Calculated properties

crystal	symmetry	theory	bulk modulus [GPa]	measured
tetragonal La$_{2}$NiRuB$_{2}$N$_{2}$	P$\bar{4}$m2, #115	r²SCAN	173	-
monoclinic Rb$_{3}$Cr$_{3}$SeS$_{5}$	Cm, #8	MACE-MPA-0 (machine-learned potential)	53	-
alpha-phosphorus(V) nitride	C2/c, #15	r²SCAN	153	P3N5 (Imm2): bulk modulus = 116 GPa (powder, synchrotron XRD in a diamond anvil cell to 32.6 GPa)
A-type yttrium(III) oxide	-	r²SCAN	151	Y2O3 (Ia-3): bulk modulus = 149.5 GPa (single crystal, Brillouin scattering)
tetragonal Sc$_{2}$MnAl	P4/mmm, #123	r²SCAN	72	-
tetragonal BaCo$_{2}$N$_{2}$	I4/mcm, #140	r²SCAN	88	-
hexagonal Sr$_{4}$Pd$_{5}$Zn$_{3}$	P$\bar{6}$m2, #187	r²SCAN	56	-
tetragonal Zr$_{3}$Fe$_{2}$Rh	P4/mmm, #123	r²SCAN	127	-
orthorhombic Li(NH$_{3}$)I	Cmc2$_{1}$, #36	r²SCAN+rVV10	14	-
quadruple perovskite EuCu$_{3}$Fe$_{4}$O$_{12}$	-	r²SCAN+U	206	-
rhombohedral ZnSnBr$_{6}$	R$\bar{3}$, #148	r²SCAN	27	-
tetragonal HfNi$_{6}$As	P4/mmm, #123	MACE-MPA-0 (machine-learned potential)	177	-